Computed values

Crystal; Symmetry; Theory; Result; measured
BiSAt; P21/m; DFT-HSE06; "theoretical direct band gap 2.01 eV; theoretical band gap with SOC 0.34 eV; theoretical direct band gap with SOC 0.62 eV"; -
CsV3O(PO4)(P2O7)2; Cm; DFT-HSE06; theoretical direct band gap 2.58 eV; -
orthorhombic antimony selenide; Pnma; DFT-HSE06; "theoretical direct band gap 0.89 eV; theoretical band gap with SOC 0.81 eV; theoretical direct band gap with SOC 0.81 eV"; smallest direct gap 1.17 eV (orthorhombic, 298 K), band gap 1.2 eV (orthorhombic, 0 K, approximate)
triclinic Cl3 Cu1 Ga1 I1; P1; DFT-HSE06; "theoretical direct band gap 3.64 eV; theoretical band gap with SOC 3.59 eV; theoretical direct band gap with SOC 3.59 eV"; -
monoclinic chromium(II) bromide; C2/m; DFT-HSE06; theoretical direct band gap 3.19 eV; -
triclinic C14H18Fe; P-1; DFT-HSE06; theoretical direct band gap 2.87 eV; -
Ba2NbO3N; Immm; DFT-HSE06; "theoretical direct band gap 1.28 eV; theoretical band gap with SOC 1.28 eV"; -
SiO2; C2/m; DFT-r2SCAN; theoretical direct band gap 6.32 eV; SiO2 (P42/mnm): optical gap 8.75 eV (single crystal, 290 K, optical absorption threshold)